Task: estimate the PET-OMAD-S (machine-learned potential) result for NiCu2 (#71).
Answer: minimum optical phonon frequency ω_min at the Γ point (imaginary modes negative) 156.0 1/cm, isotropically averaged linear thermal expansion coefficient (TEC) at 300 K 14.06 10⁻⁶/K, heat-capacity-weighted average of the mode Grüneisen parameters at 300 K 2.057, molar heat capacity at constant pressure and 300 K 71.55 J/(mol K) and S(298.15 K) 89.58 J/(mol K)

Q: What does PBE give for antifluorite Li2S?
A: The minimum optical phonon frequency ω_min at the Γ point (imaginary modes negative) is 317.9 1/cm, the isotropically averaged linear thermal expansion coefficient (TEC) at 300 K is 23.55 10⁻⁶/K, the heat-capacity-weighted average of the mode Grüneisen parameters at 300 K is 1.284, the molar heat capacity at constant pressure and 300 K is 64.89 J/(mol K) and the S(298.15 K) is 61.05 J/(mol K).
Experimentally, it has a standard entropy of 61 J/(mol K) (298 K).

Task: estimate the PBEsol result for CuAu-ordered InGaP2.
Answer: minimum optical phonon frequency ω_min at the Γ point (imaginary modes negative) 78.23 1/cm, isotropically averaged linear thermal expansion coefficient (TEC) at 300 K 4.743 10⁻⁶/K, heat-capacity-weighted average of the mode Grüneisen parameters at 300 K 0.648, molar heat capacity at constant pressure and 300 K 89.36 J/(mol K) and S(298.15 K) 118.04 J/(mol K)

Task: estimate the PBEsol result for ScAgSn (F-43m).
Answer: minimum optical phonon frequency ω_min at the Γ point (imaginary modes negative) 160.9 1/cm, isotropically averaged linear thermal expansion coefficient (TEC) at 300 K 11.44 10⁻⁶/K, heat-capacity-weighted average of the mode Grüneisen parameters at 300 K 1.662, molar heat capacity at constant pressure and 300 K 73.02 J/(mol K) and S(298.15 K) 108.24 J/(mol K)

Task: estimate the PBEsol result for zincite (ZnO).
Answer: minimum optical phonon frequency ω_min at the Γ point (imaginary modes negative) 94.65 1/cm, isotropically averaged linear thermal expansion coefficient (TEC) at 300 K 3.501 10⁻⁶/K, heat-capacity-weighted average of the mode Grüneisen parameters at 300 K 0.539, molar heat capacity at constant pressure and 300 K 40.32 J/(mol K) and S(298.15 K) 45.24 J/(mol K)
Measurements on ZnO (P63mc) find a linear thermal expansion coefficient of 6.84 10⁻⁶/K (hexagonal), a Grüneisen parameter of 0.81, a heat capacity of 41.1 J/(mol K) (298 K) and a standard entropy of 43.64 J/(mol K) (zincite, 298 K).

Q: What does PBEsol give for CaCN2 (#166)?
A: The minimum optical phonon frequency ω_min at the Γ point (imaginary modes negative) is 249.3 1/cm, the molar heat capacity at constant pressure and 300 K is 68.92 J/(mol K) and the S(298.15 K) is 71.12 J/(mol K).
Measurements on CaCN2 (R-3m) find a heat capacity of 83.2 J/(mol K) (F5_1, 298 K) and a standard entropy of 81.6 J/(mol K) (F5_1, 298 K).

Q: What does PBEsol give for MgAgAs-type LuNiSb?
A: The minimum optical phonon frequency ω_min at the Γ point (imaginary modes negative) is 161.4 1/cm, the isotropically averaged linear thermal expansion coefficient (TEC) at 300 K is 10.25 10⁻⁶/K, the heat-capacity-weighted average of the mode Grüneisen parameters at 300 K is 1.644, the molar heat capacity at constant pressure and 300 K is 72.66 J/(mol K) and the S(298.15 K) is 107.04 J/(mol K).

Task: estimate the PBEsol result for half-Heusler TiNiGe (F-43m).
Answer: minimum optical phonon frequency ω_min at the Γ point (imaginary modes negative) 245.9 1/cm, average high-frequency dielectric constant 21.69, isotropically averaged linear thermal expansion coefficient (TEC) at 300 K 7.988 10⁻⁶/K, heat-capacity-weighted average of the mode Grüneisen parameters at 300 K 1.498, molar heat capacity at constant pressure and 300 K 68.31 J/(mol K) and S(298.15 K) 76.38 J/(mol K)

Q: What does PBEsol give for Na2O (Fm-3m) (at 5 GPa)?
A: The minimum optical phonon frequency ω_min at the Γ point (imaginary modes negative) is 267.2 1/cm, the isotropically averaged linear thermal expansion coefficient (TEC) at 300 K is 17.78 10⁻⁶/K, the heat-capacity-weighted average of the mode Grüneisen parameters at 300 K is 1.343, the molar heat capacity at constant pressure and 300 K is 66.27 J/(mol K) and the S(298.15 K) is 67.32 J/(mol K).
Measurements on Na2O (Fm-3m) at ambient pressure find a heat capacity of 69.09 J/(mol K) (298.15 K, evaluated compilation) and a standard entropy of 72.8 J/(mol K) (298 K).

Q: What does PBEsol give for NiAsSe (#198)?
A: The minimum optical phonon frequency ω_min at the Γ point (imaginary modes negative) is 99.55 1/cm, the isotropically averaged linear thermal expansion coefficient (TEC) at 300 K is 9.666 10⁻⁶/K, the heat-capacity-weighted average of the mode Grüneisen parameters at 300 K is 1.433, the molar heat capacity at constant pressure and 300 K is 71.85 J/(mol K) and the S(298.15 K) is 92.91 J/(mol K).

Task: estimate the PET-OMAD-S (machine-learned potential) result for MgTiSe3 (#148).
Answer: minimum optical phonon frequency ω_min at the Γ point (imaginary modes negative) 68.45 1/cm, isotropically averaged linear thermal expansion coefficient (TEC) at 300 K 14.26 10⁻⁶/K, heat-capacity-weighted average of the mode Grüneisen parameters at 300 K 1.459, molar heat capacity at constant pressure and 300 K 120.30 J/(mol K) and S(298.15 K) 179.25 J/(mol K)

Q: What does PBEsol give for NbCu2Al (#225)?
A: The minimum optical phonon frequency ω_min at the Γ point (imaginary modes negative) is 144.5 1/cm, the isotropically averaged linear thermal expansion coefficient (TEC) at 300 K is 10.69 10⁻⁶/K, the heat-capacity-weighted average of the mode Grüneisen parameters at 300 K is 1.860, the molar heat capacity at constant pressure and 300 K is 96.68 J/(mol K) and the S(298.15 K) is 135.36 J/(mol K).

Q: What does PBEsol give for La2S3 (#164)?
A: The minimum optical phonon frequency ω_min at the Γ point (imaginary modes negative) is 79.83 1/cm, the isotropically averaged linear thermal expansion coefficient (TEC) at 300 K is 11.27 10⁻⁶/K, the heat-capacity-weighted average of the mode Grüneisen parameters at 300 K is 1.252, the molar heat capacity at constant pressure and 300 K is 118.30 J/(mol K) and the S(298.15 K) is 173.15 J/(mol K).
As measured, La2S3 (phase not stated) has a linear thermal expansion coefficient of 9.9 10⁻⁶/K (300 to 1350 K, dilatometry), a heat capacity of 28.894 cal/(mol K) (298 K) and a standard entropy of 39.43 cal/(mol K) (298 K).

Q: What does PBEsol give for hexagonal La2O2S (P-3m1)?
A: The minimum optical phonon frequency ω_min at the Γ point (imaginary modes negative) is 105.8 1/cm, the isotropically averaged linear thermal expansion coefficient (TEC) at 300 K is 9.007 10⁻⁶/K, the CTE perpendicular to c at 300 K is 8.506 10⁻⁶/K, the c-axis coefficient of thermal expansion (CTE) at 300 K is 10.01 10⁻⁶/K, the heat-capacity-weighted average of the mode Grüneisen parameters at 300 K is 1.528 and the molar heat capacity at constant pressure and 300 K is 111.50 J/(mol K).
Experiment gives it a linear thermal expansion coefficient of 3 10⁻⁶/K (hexagonal, single crystal, in the basal plane) and a linear thermal expansion coefficient of 6 10⁻⁶/K (hexagonal, single crystal, along c).

Q: What does PET-OMAD-S (machine-learned potential) give for Heusler YAu2In (#225)?
A: The minimum optical phonon frequency ω_min at the Γ point (imaginary modes negative) is 69.06 1/cm, the isotropically averaged linear thermal expansion coefficient (TEC) at 300 K is 16.99 10⁻⁶/K, the heat-capacity-weighted average of the mode Grüneisen parameters at 300 K is 2.555, the molar heat capacity at constant pressure and 300 K is 101.64 J/(mol K) and the S(298.15 K) is 196.64 J/(mol K).

Task: estimate the PET-OMAD-S (machine-learned potential) result for hcp Mg (at 1 gigapascals).
Answer: minimum optical phonon frequency ω_min at the Γ point (imaginary modes negative) 131.4 1/cm, isotropically averaged linear thermal expansion coefficient (TEC) at 300 K 23.57 10⁻⁶/K, CTE perpendicular to c at 300 K 28.84 10⁻⁶/K, c-axis coefficient of thermal expansion (CTE) at 300 K 13.02 10⁻⁶/K, heat-capacity-weighted average of the mode Grüneisen parameters at 300 K 1.570 and molar heat capacity at constant pressure and 300 K 24.14 J/(mol K)
Experiment gives Mg (P63/mmc) at ambient pressure a linear thermal expansion coefficient of 26 10⁻⁶/K (along c, 293 K) and a Grüneisen parameter of 1.46 (293 K). Experiment gives Mg (hcp, P63/mmc) at ambient pressure a linear thermal expansion coefficient of 25.6 10⁻⁶/K (single crystal, in the basal plane, 293 to 373 K) and a heat capacity of 24.79 J/(mol K) (293 K). Experiment gives Mg (hexagonal, P63/mmc) at ambient pressure a linear thermal expansion coefficient of 26 10⁻⁶/K.